Computed values

crystal, space group, system, theory, remark, result, experiment
hexagonal BaAl2O4, P63, "interstitial Ba, in the growth that favours it most", r2SCAN with HSE06 band edges, further charges may be stable, defect formation energy of the +2 charge state for EF at the valence band edge -6.78 eV, -
trigonal VTi2Si3C6, P3m1, at 4 GPa, PET-OMat-S (machine-learned potential), -, mean atomic volume 11.4 Å³/atom, -
FePt(001) on top of CdZnTe2(001) [zincblende (100)], -, -, r2SCAN+rVV10, this method failed a lab check: work of separation, separation work 1.68 J m⁻², -
"glassy Si–N–H (31 at.% Si, 43 at.% N and 26 at.% H, ρ = 2.112 g/cm³)", -, -, r2SCAN+rVV10, a learned potential made the glass; this method failed its lab check; its conductivities tend to be low, Allen–Feldman κ at 100 K 0.328 W/m-K; Allen–Feldman κ at 150 K 0.498 W/m-K; Allen–Feldman κ at 200 K 0.628 W/m-K; Allen–Feldman κ at 250 K 0.726 W/m-K; Allen–Feldman κ at 400 K 0.903 W/m-K; Allen–Feldman κ at 500 K 0.966 W/m-K, -
α-Rh2O3, -, -, r²SCAN, -, C11 388 GPa; C12 197 GPa; C13 196 GPa; C33 318 GPa; C44 168 GPa; C14 -19.6 GPa, -
monoclinic Mg2TaNi3Sb3, Cc, -, r²SCAN, -, energy above the convex hull 0.0 meV per atom; atomization energy per atom 4.13 eV per atom; crystallographic density Dx 7.90 g/cm^3; ΔHf (incl. SOC) -0.462 eV per atom, -
amorphous Al51Ti49 oxide, -, -, r2SCAN+rVV10, a learned potential made the glass, dens. 3.582 g/cm^3; Young's modulus of elasticity 144.758 GPa; avg. CN of cations 5.127; avg. bond length 1.883 Å; energy of formation ΔEf -3.247 eV per atom, -
C26H36N2O2, P-1, -, r2SCAN+rVV10 shifted to the HSE06 gap, -, absorption threshold for vertical transitions at α = 1 μm⁻¹ 4.68 eV; calculated onset–gap separation (E_onset − E_gap) 0.04 eV; absorption threshold for vertical transitions at α = 10 μm⁻¹ 4.84 eV; direct-transition absorption coefficient α(589 nm) 0.00 per μm; ideal PCE at 0.5 μm absorber thickness (direct transitions only) 0.0 %, -
SrTiO3(110) on top of Rb2PtC2(10-10), -, -, r2SCAN+rVV10, -, separation work 0.441 J m⁻²; closest atomic contact across the interface 2.72 Å; interface dipole barrier 2.07 eV, -
rhombohedral Sc3Hf3TaN8, R-3m, -, HSE06, -, calculated fundamental gap including spin–orbit effects 0.00 eV, -
tetragonal FeNi4, I4/m, -, r²SCAN, -, nearest-neighbour bond length d(Fe–Ni) 2.47 Å; Ni–Ni nearest-neighbor distance 2.47 Å, -
stannite Cu2ZnSnSe4, -, -, optB88-vdW, -, mean atomic volume 23.9 Å³/atom, volume = 22.93 Å³/atom (diffraction)
Sr2MgS3, Pnma, -, r²SCAN, -, static dielectric constant κ 11.2, -
hexagonal NbCu2, P6/mmm, -, HSE06, -, heat of formation 0.03 eV per atom, -
rhombohedral Ti2BTe, R-3m, on the lattice of Hf2BTe, PBEsol, -, frequency of the lowest Γ-point optical mode (negative values denote imaginary frequencies) 94.19 1/cm, -
tetragonal SrGaAlS4, P4/nbm, V_Al center, r2SCAN with HSE06 band edges, further charges may be stable, triple acceptor level (2-/3-) above Ev 2.76 eV; triple acceptor level (2-/3-) below Ec 0.98 eV, -
cubic CoRh3, Pm-3m, -, r²SCAN, -, imaginary dielectric function ε2 (interband only) at 0.5 eV 135; imaginary dielectric function ε2 (interband only) at 0.75 eV 85; imaginary dielectric function ε2 (interband only) at 1 eV 84; imaginary dielectric function ε2 (interband only) at 1.25 eV 56; imaginary dielectric function ε2 (interband only) at 1.5 eV 45; imaginary dielectric function ε2 (interband only) at 2 eV 29, -
rhombohedral La2PtNi3, R-3m, on the lattice of Ca2PtNi3, WC, -, N(E) within ~0.2 eV of EF 0.569 states/eV per atom, -
trigonal CsTl3Br8, P-3m1, -, r2SCAN+rVV10, -, electric field gradient (EFG) Vzz at cesium nuclei -7.46 ×10²¹ V/m²; asymmetry parameter of the electric field gradient at Cs 0.00; Cs quadrupolar coupling magnitude 0.619 MHz; highest pure quadrupole resonance frequency of cesium 0.133 MHz, -
rhombohedral CdSnSSe, R-3m, on the lattice of PbSnSSe, PBEsol, -, frequency of the lowest Γ-point optical mode (negative values denote imaginary frequencies) -72.23 1/cm, -
monoclinic Tl4MoF7, C2/m, -, r2SCAN+U, -, hole mass along the a-axis 8.1 m_0, -
trigonal CoRh3O6, P-3m1, -, r2SCAN+U, the magnetic order is undecided, "maximum local magnetic moment 2.48 Bohr magnetons; net magnetization 0.00 T; abs(P(EF)) 98 %; lowest energy among non-FM spin configurations, referenced to FM -5 meV per magnetic atom", -
SrAgAu, P-6m2, -, r²SCAN, -, width of the hyperbolic region 0.00 eV; mean interband ε″ (800–2500 nm) 15, -
tetragonal Cr3Ge, P4/mmm, (100)-oriented surface, r²SCAN, -, specific surface energy 1.57 J m⁻², -
triclinic CsPuHBr6, P1, -, HSE06, -, calculated E_gap 2.04 eV, -
VPd6Cu, P4/mmm, -, r²SCAN, -, total magnetic moment per atom 0.00 μB/atom, -
monoclinic Fe5Co2Ni5, C2/m, +1.12% shear strain between [010] and [001], HSE06, -, total magnetic moment per atom 1.88 μB/atom, -
cubic Mo3Mg, Pm-3n, -, r²SCAN, -, heat of formation 0.28 eV per atom, -
triclinic C26H24Cd2N6O14, P-1, -, r2SCAN+rVV10, -, occupation n_2p per N atom 2.9; barycentre of the filled part of the N 2p band referenced to the valence band edge Ev -5.44 eV; occupation n_1s per H atom 0.6; barycentre of the filled part of the H 1s band referenced to the valence band edge Ev -5.79 eV; occupation n_4d per Cd atom 10; barycentre of the filled part of the Cd 4d band referenced to the valence band edge Ev -6.30 eV, -
TiMo2CN2, Cm, -, HSE06, -, N(E) within ~0.2 eV of EF 0.090 states/eV per atom, -
MgGa4, I4/mmm, -, r²SCAN, -, optical reflectivity R at 450 nm 75 %; optical reflectivity R at 550 nm 75 %; optical reflectivity R at 633 nm 70 %; optical reflectivity R at 650 nm 69 %, -
glassy In0.9Zn0.1O1.45, -, -, r2SCAN with HSE06's shift, a learned potential made the glass, RI at 633 nm 2.132, -